Measurements on unstrained Cu4Ti3 (I4/mmm) find an ordered moment of 0.17 μB (single crystal, for Ti, 5 K, single-crystal neutron diffraction). When tetragonal Cu4Ti3 [I4/mmm, tetragonal] (+2% biaxial strain parallel to (001)) is calculated with DFT-HSE06, the electronic density of states near the Fermi level (within about 0.2 eV) is 0.310 states/eV per atom, the electron spin polarization in an energy window around EF is -7.25 %, the largest on-site spin moment is 0.543 Bohr magnetons, the energy difference ΔE with respect to the unstrained lattice is 7.389 meV/atom and the average in-plane stress (σxx + σyy)/2 (tensile > 0) is 4.005 GPa. When orthorhombic BaGa2Pt [Cmcm, orthorhombic] is calculated with DFT-r2SCAN, the ωp is 3.77 eV, the RMS Fermi velocity is 4.98 ×10⁵ m/s, the ρ0 × λ is 18.3 ×10⁻¹⁶ Ω m², the lowest plasma frequency ωp is 2.97 eV, the largest intraband plasma frequency is 4.30 eV and the resistivity–mean free path product along the best axis is 14.2 ×10⁻¹⁶ Ω m². We ran DFT-r2SCAN on monoclinic Au4Ba5 [P21/c, monoclinic] and found that its Fermi-level DOS including spin-orbit effects is 0.68 per eV per atom. When triclinic Cu2Gd2LaO10SrTa [P-1, triclinic] is calculated with r2SCAN+U (remark: without LO-TO splitting), the ω_max(Γ) is 877 cm⁻¹.